Simulation summary

PET-OMat-S (machine-learned potential) gives ZnSiN2 (P3m1) (+0.75% biaxial strain in the (0001) plane) a volume of 11 Å³/atom.

r²SCAN+rVV10 predicts that MgGa₂Te₂Br₂ (P3m1, #156) has a volume of 29 Å³/atom.

r²SCAN predicts that PdGeS₃ (Cmmm, #65) has a volume of 22 Å³/atom.

r²SCAN+rVV10 gives CsPbF₃ (Pnma, #62) a volume of 22 Å³/atom. In the lab, CsPbF3 (Pm-3m) shows a volume of 21.77 Å³/atom (diffraction).

GGA-PBE predicts that K2ZnO2 (Ibam) has a volume of 18 Å³/atom.

r²SCAN+rVV10 predicts that V4Se8SI4 (P4/nmm) has a volume of 29 Å³/atom.

optB88-vdW gives rock-salt LaTe a volume of 35 Å³/atom. In experiments on LaTe (Fm-3m), the volume is 33.11 Å³/atom (diffraction).

r²SCAN predicts that Sc₂TcCu (P4/mmm, #123) has a volume of 17 Å³/atom.

r²SCAN gives EuZnAlO₄ (R3m, #160) a volume of 12 Å³/atom.

GGA-PBEsol predicts that Cs₂NaRhF₆ (Fm3̄m, #225) has a volume of 16 Å³/atom.

LDA predicts that YSiB₃O₈ (P2₁2₁2₁, #19) has a volume of 9 Å³/atom.

GGA-PBEsol predicts that half-Heusler LiZnAs (at 8 GPa) has a volume of 15 Å³/atom.